Calculated properties

## half-Heusler ScNiSb in F-43m, holes
HSE06+SOC results
highest power factor over relaxation time (with a coefficient of at least 100 microvolt per K, 300 K): 6.8 ×10¹⁰ W/(m K² s)

## Ba3BiAs4 in Immm
DFT-HSE06 results
shear modulus (Hill average): 20.42 GPa
Young's modulus (Hill average): 52.47 GPa
Poisson's ratio (Hill average): 0.285
longitudinal speed of sound in a polycrystal: 3.461 km/s
transverse speed of sound in a polycrystal: 1.897 km/s
elastic Debye temperature: 195.0 K

## Pm-3m SrZrO3(100) on F-43m HfPdSn(100)
r2SCAN+rVV10 with HSE06 band edges results
valence offset (film less substrate): -3.27 eV
conduction offset (film less substrate): 1.00 eV

## LiSb3O4Cl2 in Amm2, No. 38
DFT-PBEsol results
volume: 16 Å³ per atom

## NbV5Sb2 in P-4m2, No. 115
DFT-r2SCAN results
remark: metallic, and in good metals electrons carry most of the heat
bulk over shear modulus: 2.17
longitudinal sound speed: 6.10 km/s
transverse sound speed: 3.26 km/s
mean sound speed: 3.64 km/s
Debye temperature: 435 K
minimum lattice thermal conductivity: 1.1 W/(m K)

## Fe2NiGa in F-43m
DFT-r2SCAN results
magnetic moment: 1.3 μB per atom
experimental value: saturation moment per atom 1.222 μB (inverse Heusler, Hg2CuTi type, SQUID magnetometry)

## PuBr2Cl5 in C2/m, No. 12
r2SCAN+rVV10 results
distance to the next valence band of its spin: 0.13 eV

## orthorhombic lanthanum gallate in Pnma, No. 62, [100], [010] shear strain component = +2.4%
DFT-r2SCAN results
mean electronic relative permittivity: 4.644
long-wavelength refractive index (mean over directions): 2.155

## Sr4N2Se in Cmcm, No. 63
DFT-r2SCAN results
energy above hull: 29 meV/atom
cohesive energy: 3.89 eV/atom
density: 4.50 g/cm³

## SrCu2F11 in I4/mcm, No. 140
DFT-r2SCAN results
density: 3.35 g/cm³

## ZrRuBr6 in P31m, No. 157, keeping the ZrRuI6 lattice
r2SCAN+rVV10 results
lowest optical phonon at the zone centre (negative if imaginary): 14.93 cm⁻¹

## KTiOF3 in Ama2, No. 40
r2SCANh results
magnetic moment: 0.0 μB per atom

## Y5Ag2Si2 in Cmce
DFT-r2SCAN results
interband ε2 (0.5 eV): 63
interband ε2 (0.75 eV): 41
interband ε2 (1 eV): 27
interband ε2 (1.25 eV): 18
interband ε2 (1.5 eV): 14
interband ε2 (2 eV): 14

## SbP3O9 in Cc, No. 9
DFT-r2SCAN results
electronic permittivity: 2.71
ionic permittivity: 6.08
refractive index: 1.65
birefringence: 0.062
reflectance below the gap: 0.060
electronic polarisability: 16.8 Å³ per formula unit

## CrAlSi in Fdd2
r2SCAN+SOC results
magnetic anisotropy energy: 0.037 meV per magnetic atom
magnetic anisotropy field: 1.3 T
magnetic hardness parameter: 1.44
bound on the energy product: 19 kJ/m³
spin magnetisation: 0.31 T

## YSi2TaO8 in I-4, No. 82
DFT (LDA) results
remark: doubtful: it includes the strain energy of another functional's geometry
formation energy: -3.4 eV per atom